Calculated properties

MgZnO2 (R-3m, no. 166), -1.5% biaxial strain in the (11-20) plane / GGA-PBEsol / strain energy Es: 4.941 meV/atom / direction-averaged in-plane stress σip (positive for tension): -5.359 GPa
HfNiSb (Pnma, no. 62) / GGA-PBE / formation enthalpy: -0.50 eV per atom
tantalum metal (Ta) (Im-3m, no. 229), +2% biaxial strain in the (001) plane / spline MEAM (force field) / V/N: 18.7 Å3/atom; vs lab value: unstrained Ta (Im-3m): volume = 18.06 Å³/atom (diffraction)
CsNaRhH5 (Pma2, no. 28) / r²SCAN / D_calc: 3.74 g/cc / crystal binding energy relative to isolated atoms: 2.67 eV per atom
AlB2-type yttrium diboride, +2% uniaxial strain along [11-20], other dimensions held / MACE-MPA-0 (machine-learned potential) / lowest zone-center optical phonon frequency (negative if imaginary): 314.2 cm-1
NiMnF4 (P-421m, no. 113) / a study of an altermagnet's splitting in HSE06 (with r2SCAN's k-mesh correction) (remark: from a coarse k-mesh) / mean AM spin splitting at the HSE06 level: 0.053 eV
wurtzite boron monophosphide, +1% biaxial strain in the (0001) plane / r²SCAN / directionally averaged hole effective mass (harmonic mean): 0.340 m_e / strain energy Es: 3.307 meV/atom / direction-averaged in-plane stress σip (positive for tension): 4.651 GPa
NbS2Cl2 (C2/m, no. 12) / r2SCAN+rVV10 / total magnetic moment per atom: 0.00 μB per atom
fayalite (ferrous orthosilicate) / a study of an altermagnet's splitting in HSE06 (with r2SCAN+U's k-mesh correction) (remark: from a coarse k-mesh) / mean AM spin splitting at the HSE06 level: 0.003 eV
Co2P (Fm-3m) / r²SCAN / V/N: 11.1 Å3/atom; vs lab value: Co2P (Pnma): volume = 10.92 Å³/atom (diffraction)
K5AuPSb (P63mc, no. 186) / GGA-PBE (remark: doubtful: it includes the strain energy of another functional's geometry) / formation enthalpy: -0.46 eV per atom
Sr2SbVO6 (Fm-3m, no. 225) / GGA-PBEsol / D_calc: 5.952 g/cc / mean nearest-neighbour distance: 2.140 Å / lattice parameter a: 7.912 Å / average distance from Sr to its 12 nearest neighbors: 2.797 Å
SiAsBr (P21/m, no. 11) / rev-vdW-DF2 / V/N: 27.8 Å3/atom
PdAs (Pm-3m, no. 221) / r²SCAN / solar absorptivity of a planar surface: 31 % / plasmonic figure of merit −ε′/ε″ at 532 nm: 0.12 / optical reflectance for 532 nm light: 47 % / luminous transmittance in daylight (10 nm film): 36 % / polarization contrast in reflectance at 532 nm: 0 points
In2TeSe (P4/mmm), (110) surface, 9.2 Å film / SevenNet-0 (machine-learned potential) / E_surf: 0.09 J m-2
Lu4Ta2O11 (Cm, no. 8) / r²SCAN / V/N: 12.0 Å3/atom
Cs2CuAuS4 (Amm2, no. 38) / HSE06 / theoretical direct gap Eg^dir: 1.74 eV
Th2AsON (Cmme, no. 67) / HSE06 / total magnetic moment per atom: 0.00 μB per atom
TlBaPO4 (Pnma, no. 62) / HSEsol / theoretical direct gap Eg^dir: 5.48 eV / theoretical E_gap with SO coupling: 4.95 eV / D_calc: 6.59 g/cc / formation energy ΔEcp relative to the most competing phases: 12 meV/atom
AgBiSnSe3 (R3m, no. 160) / HSEsol / formation enthalpy: -0.33 eV per atom
Sn2GeSi (P-4m2, no. 115), +3% uniaxial strain along [001] / LDA / strain energy Es: 5.808 meV/atom / uniaxial stress σ (positive in tension): 2.391 GPa
RaAl6Ge2 (I4/mmm, no. 139) / r²SCAN / D_calc: 4.72 g/cc / formation energy ΔEcp relative to the most competing phases: 74 meV/atom / crystal binding energy relative to isolated atoms: 3.59 eV per atom / electronic density of states at the Fermi level N(EF): 0.33 per eV per atom
wurtzite boron nitride, +1.6% biaxial strain in the (11-20) plane, other dimensions held / GFN1-xTB (tight binding) / theoretical direct band gap: 9.054 eV; vs lab value: BN (hexagonal layered, P63/mmc): smallest direct gap = 6.36 eV (film, 300 K, photocurrent excitation spectroscopy)
NaMnPd2O6 (C2, no. 5) / r2SCAN+U / D_calc: 4.88 g/cc